With r2SCAN, we obtain for Lu3Ir2Ge3 (space group Cmcm) a calculated density of 12.29 g/cm3, an E_hull (compound itself excluded from the hull) of 2 meV atom⁻¹, a crystal binding energy relative to isolated atoms of 5.84 eV/atom and a DOS(E_F) of 0.35 per eV per atom.
Calculations on strontium thioaluminate (space group I422) with r2SCAN yield a magnetic moment of 0.00 Bohr magnetons per atom.
Calculations on LaHgAlSe4 (space group Ama2) with r2SCAN yield a ΔE_f of -1.27 eV/atom.
Calculations on ordered Cd0.5Zn0.5S (space group P-4m2) with PBE+D3(BJ) yield a softest optical mode frequency at q = 0 (negative if unstable) of 49.64 cm⁻¹.
Calculations on Al(SO4)(OH) (space group C2/c) with r2SCAN yield a V/N of 9.6 A^3/atom.
Calculations on AgNCO (space group R3m) with r2SCAN yield a theoretical electronic band gap of 2.13 eV.
Calculations on Zr2Ag (space group I4/mmm) (biaxial ε_∥ = +1.5%, (001) plane) with EAM (force field) (remark: doubtful: it relaxed to a cell whose proportions differ from the given one's by over 8%; without LO-TO splitting) yield a highest Γ-point phonon frequency of 177 cm⁻¹.
With r2SCAN+rVV10, we obtain for B9O13Cl (space group P21) a magnetic moment of 0.00 Bohr magnetons per atom.
Calculations on LiTaSiO5 (space group Cc) with a switching path (energies and Berry phases in r2SCAN) yield an intrinsic coercive field of 14.3 MV/cm.
With PET-OMAD, anharmonic (SCPH) (on a structure that the potential relaxed and DFT didn't), we obtain for tricesium bismuthide (space group Fm-3m) (temperature: 300) a lowest static mode wavenumber in the superlattice at 300 K from SCPH using a machine-learned force field of -1 cm⁻¹, a static ω of the softest cell-doubling phonon (T = 300 K, SCPH, ML potential) of -1 cm⁻¹, a static frequency of the lowest Γ-point optical phonon, if polar, at 300 K from SCPH with a machine-learned potential of 37 cm⁻¹, a degree of anharmonicity σ at 300 K from SCPH with a machine-learning potential of 0.53 and a SCPH phonon free energy at 300 K using a machine learning interatomic potential of -129.5 meV atom⁻¹.
With r2SCAN+rVV10, we obtain for Gd2Pt2Cu3Zn5 (space group R3m) a calculated density of 11.20 g/cm3, a crystal binding energy relative to isolated atoms of 3.98 eV/atom and a DOS(E_F) of 0.346 per eV per atom.
Calculations on CsI4 (space group I4/mmm) with HSE06 yield a theoretical electronic band gap of 1.27 eV.
Calculations on TiTaWC3 (space group I4mm) with PET-OMat-S (machine-learned potential) yield a V/N of 10.7 A^3/atom.
Calculations on TaMoW2 (space group Pmmm) (keeping the TaNbW2 lattice) with r2SCAN yield a theoretical electronic band gap of 0.00 eV.
With r2SCAN+U, we obtain for Mn2SeO6 (space group P312) a magnetic moment of 0.89 Bohr magnetons per atom.
Calculations on nickel disilicide (space group Fm-3m) (shear strain of +3% between the [001] and [110] directions) with GFN1-xTB (tight binding) yield a softest optical mode frequency at q = 0 (negative if unstable) of 166.7 cm⁻¹.
Calculations on LuAlF6 (space group Pca21) with r2SCAN yield a calculated density of 4.65 g/cm3, an E_hull (compound itself excluded from the hull) of 111 meV atom⁻¹ and a crystal binding energy relative to isolated atoms of 5.67 eV/atom.
Calculations on CsSiF5 (space group Imm2) with HSE06 yield a magnetic moment of 0.00 Bohr magnetons per atom.
Calculations on TlLuF6 (space group R-3) with HSE06 yield a theoretical direct band gap of 6.28 eV.
With PBEsol, we obtain for Ba2Ru2AuB2 (space group I4/mmm) a ΔE_f of -0.37 eV/atom.
Calculations on B3P4N3Se2 (space group P3) with r2SCAN with independent particles and HSE06's gap, at long wavelengths yield a zero-frequency birefringence at the independent-particle level of 0.016 and a long-wavelength refractive index (IPA) of 2.01.
With PBE, we obtain for rocksalt titanium(IV) carbide a magnetic moment of 0.00 Bohr magnetons per atom.
Calculations on a 2D form of MgAu2SiS4 (space group Pmn21) (2-layer stack) with PBE+D3(BJ) yield a CBM depth below vacuum of 3.55 eV.
When TaSbO4 (Pnna) is measured, the volume is 13.37 Å³/atom (diffraction). Calculations on TaSbO4 (space group C2/c) with PBE yield a V/N of 14.1 A^3/atom.